Computed values

Ce2 N1 O1 Te1 (I4̄m2, no. 119) | r²SCAN | distance between the nearest cerium and nitrogen atoms: 2.31 angstrom | distance between the nearest cerium and oxygen atoms: 2.31 angstrom | distance between the nearest cerium and tellurium atoms: 3.52 angstrom
As1 Bi1 O5 Ti1 (P1̄, no. 2) | r2SCAN+rVV10 | hole effective mass at 19 degrees from the direction perpendicular to the ab plane: 1.0 m_e | effective mass of holes at an angle of 13° to [111]: 2.9 m_e | effective hole mass along a direction tilted 19° from the normal to the b–c plane: 5.8 m_e
Cu1 S7 Sn1 Y3 (P6₃, no. 173) | r²SCAN | cv at 298 K: 0.406 J/(g K)
La2 Mo3 O12 (P4̄2₁m, no. 113) | HSE | calculated energy band gap: 5.21 eV; vs experiment: La2 Mo3 O12 (crystalline La2 Mo3 O12 with isolated MoO4 tetrahedra, C2/c): band gap 3.6 eV (powder, diffuse reflectance)
Ge1 Ir1 Lu1 (Pnma, no. 62) | r²SCAN | unsigned quadrupole coupling constant (QCC) of Ge: 22.5 MHz | highest nuclear quadrupole resonance frequency of germanium: 3.68 MHz
Ag1 As1 Pt1 S2(001) surface (Cmc2₁, no. 36), outermost layer S, subsurface S and AgPt | r²SCAN | E_vac − EF: 5.88 eV
Ta4 Ti1 (R3̄m, no. 166) | r²SCAN | calculated band gap with SOC: 0.00 eV
Bi2 I1 O4 Yb1 (P4/mmm, no. 123) | SCAN (remark: doubtful: it includes the strain energy of another functional's geometry) | formation energy from the elements: -1.72 eV/atom
Hf1 Mn2 Se6 (C2/m, no. 12), temp. 600 K | r2SCAN+rVV10 | wavenumber below which vibrational modes carry 50% of the heat current: 41 cm-1 | wavenumber below which vibrational modes carry 90% of the heat current: 99 cm-1
B4 Mo1 Y1 (Pbam, no. 55) | r²SCAN | dν/dP of the highest-wavenumber mode: 5.7 cm-1/GPa | mode gamma of the highest-energy phonon: 1.45 | lowest Grüneisen parameter among modes from 50 cm-1 upward: 0.85 | B0: 220 GPa
Ag2 Ga3 Mg1 (Pmc2₁, no. 26) | r²SCAN | resistivity–mean free path product along the worst axis: 14.5 ×10⁻¹⁶ Ω m²
Mg1 O4 Se1 (Cmcm, no. 63) | r2SCAN+D3(BJ) | average volume per atom: 11.8 Å^3/atom
Pd₃Te₂ (110) on a RbLuS₂ (0001) substrate | r2SCAN+rVV10 | closest atomic contact across the interface: 3.36 angstrom | interface dipole (ID): 3.43 eV
In3 Ti5 (Cmmm, no. 65) | GGA-PBEsol | N(E) within ~0.2 eV of EF: 1.215 states/eV per atom | VRH shear modulus G: 46.93 GPa | E_VRH: 123.3 GPa | polycrystalline Poisson's ratio ν (Hill average): 0.314 | polycrystalline longitudinal elastic wave velocity vl: 5.076 km s⁻¹ | shear sound speed (polycrystalline): 2.643 km s⁻¹
Ge0.622Mg0.378Te (R3m), random alloy | r2SCAN+rVV10 | heat of mixing: 28.6 meV atom⁻¹ | alloy interaction parameter: 0.243 eV per shared site | volumetric mass density: 5.68 g/cm3 | V/V_Vegard − 1: -0.5 %
C6H14Se5 (C2), at 3 GPa | rVV10 | CBM effective mass: 0.85 m_e
Ba3MgIrO6 (R-3c) | r²SCAN | bulk modulus: 109 GPa
As1 Cu1 Si1 Zr1 (P4/nmm, no. 129) | r²SCAN | real part of the dielectric function at 633 nm: 8.0 | imaginary dielectric function ε2(633 nm): 19
2H-GaS, N atom occupying a S lattice site (N_S), growth conditions giving the lowest defect formation energy | r2SCAN+rVV10 with HSE06 band edges | defect formation energy ΔHD,q (q = 0, EF = EV): 2.09 eV | defect formation energy ΔHD,q (q = -1, EF = EV): 2.67 eV
B1 Co1 O6 W1 (C2/m, no. 12) | r2SCAN+U | average volume per atom: 13.2 Å^3/atom
wurtz-stannite AgCd₂GaSe₄ (Pmn2₁, no. 31) | r2SCAN+rVV10 | bulk modulus divided by modulus of rigidity: 3.68 | longitudinal wave velocity: 3.69 km s⁻¹ | shear wave velocity: 1.65 km s⁻¹ | Debye sound velocity vD: 1.86 km s⁻¹ | Debye temperature: 186 K | theoretical minimum κL: 0.44 W m-1 K-1
Al2 Ce1 Eu1 O6 (Imm2, no. 44) | r²SCAN | n(Ce 5d) per atom summed over filled states: 1.3 | occupied Ce 5d band center relative to the Fermi level: -4.62 eV | n(Ce 4f) per atom summed over filled states: 0.9 | n(Eu 5d) per atom summed over filled states: 1.0 | occupied Eu 5d band center relative to the Fermi level: -4.42 eV
Cu2 In1 Mn6 (Immm, no. 71) | SOGGA11 (remark: not the ground state; doubtful) | N(E) within ~0.2 eV of EF: 0.960 states/eV per atom
P63/mmc Tm(0001) on Pm-3n Nb3Te(111) | r2SCAN+rVV10 | work of separation per unit area: 3.03 J m-2 | closest atomic contact across the interface: 2.81 angstrom | Φ(Tm) − Φ(Nb₃Te): -0.25 eV
Ga4 La2 Pt3 Rh1 (P4̄m2, no. 115) | r²SCAN | n(Pt 5d) per atom summed over filled states: 8.9 | occupied Pt 5d band center relative to the Fermi level: -3.70 eV | n(Ga 4s) per atom summed over filled states: 1.2 | occupied Ga 4s band center relative to the Fermi level: -6.82 eV | n(Ga 4p) per atom summed over filled states: 2.1 | occupied Ga 4p band center relative to the Fermi level: -3.21 eV
F1 Fe1 O1(120) surface (P4₂/m, no. 84) | r2SCAN+U | γ_surf: 0.60 J m-2
F2 O1 Se1 Sm2 (P6₃/m, no. 176) | r²SCAN | mean on-site interatomic force constant (IFC) for Sm: 197 N/m | mean on-site interatomic force constant (IFC) for O: 169 N/m | mean on-site interatomic force constant (IFC) for Se: 103 N/m | mean on-site interatomic force constant (IFC) for F: 97 N/m
Ce1 Co9 Si4 (I4/mcm, no. 140) | r²SCAN | average volume per atom: 12.2 Å^3/atom
In1 Rh4 Y3 (R3̄m, no. 166) | r²SCAN | mean ε2 over 800–2500 nm (interband only, no Drude term): 39
F4 Na1 Np1 (I4₁/amd, no. 141) | r2SCAN+U | net magnetization: 0.00 μ_B/atom
C₁₁H₁₇N₅S₂ (P1̄, no. 2) | r2SCAN+rVV10 | energy above the ground-state hull: 237 meV atom⁻¹ | atomisation energy per atom: 4.44 eV/atom | volumetric mass density: 1.42 g/cm3
Ag2 Be1 S4 Sn1 (I4̄2m, no. 121) | GGA-PBEsol | average volume per atom: 20.5 Å^3/atom